With HSE06, we obtain for Cs2ReO2F4 (space group C2/m) a theoretical energy band gap of 3.3 eV. Calculations on Ag2ZnGeS4 (space group Pmn21) with GW (G₀W₀@r²SCAN) yield a theoretical energy band gap of 2.0 eV. In experiments on Ag2ZnGeS4 (tetragonal, I-42m), the band gap is 2.5 eV. Calculations on Hf2Si (space group I4/mcm) (+2% uniaxial strain along [110], other dimensions held) with r2SCAN yield a theoretical energy band gap of 0.0 eV. Calculations on Si3Ge2Sn (space group I-4m2) (3 GPa) with HSE06 yield a theoretical energy band gap of 0.7 eV. With LDA, we obtain for stannite-type Cu2ZnGeS4 a theoretical energy band gap of 0.5 eV. When Cu2ZnGeS4 (I-42m) is measured, the band gap is 2.25 eV (stannite, 300 K, direct). Calculations on the barium indium lead oxide BaIn2PbO6 (space group R-3) with r²SCAN+rVV10 yield a theoretical energy band gap of 2.3 eV. With HSE06, we obtain for La2Pd4AsP3 (space group P-4m2) a theoretical energy band gap of 0.0 eV. With r²SCAN+rVV10, we obtain for kesterite-type Cu2ZnSnSe4 (remark: without spin-orbit coupling) a theoretical energy band gap of 0.1 eV. Experimentally, it has a band gap of 1.0 eV.